Values from experiment

U2Pt2Sn (P42/mnm, 20 atoms per cell, X-ray diffraction) by measurement -> conventional cell volume 434.5 Å³
MoNiP8 (P-31c, Z = 2) by measurement -> conventional cell volume 294.5 Å³
YbBi2ClO4 (P4/mmm, Z = 1) by measurement -> conventional cell volume 129.7 Å³
YTiO3 (Pnma, Z = 4, 293 K, diffraction) by measurement -> conventional cell volume 231 Å³
Fe2Re3 (beta-Mn type, P4332, 20 atoms per cell) by measurement -> conventional cell volume 265.8 Å³
AlAsO4 (low-quartz type, P3121, 18 atoms per cell, single crystal, 300 K, single-crystal X-ray diffraction) by measurement -> conventional cell volume 245.8 Å³
MgAl2O4 (Fd-3m, 56 atoms per cell, diffraction) by measurement -> conventional cell volume 529.4 Å³
CuI (sphalerite, F-43m, 8 atoms per cell, 298 K) by measurement -> conventional cell volume 220.6 Å³